LuTiNbO6 [P3]
functional: DFT-HSE06
remark: without LO-TO splitting
highest phonon wavenumber at q = 0 (without LO–TO splitting): 773 1/cm

cubic Li2S
functional: PBE+D3(BJ)
remark: without LO-TO splitting
highest phonon wavenumber at q = 0 (without LO–TO splitting): 421 1/cm
expt.: highest zone-centre phonon 373 cm⁻¹ (powder, Raman spectroscopy)

cubic Li2MgTl [Fm-3m]
functional: PET-OMAD-S (machine-learned potential)
remark: without LO-TO splitting
highest phonon wavenumber at q = 0 (without LO–TO splitting): 317 1/cm

rock-salt HfB [Fm-3m]
functional: PET-OMAD-S (machine-learned potential)
remark: without LO-TO splitting
highest phonon wavenumber at q = 0 (without LO–TO splitting): 494 1/cm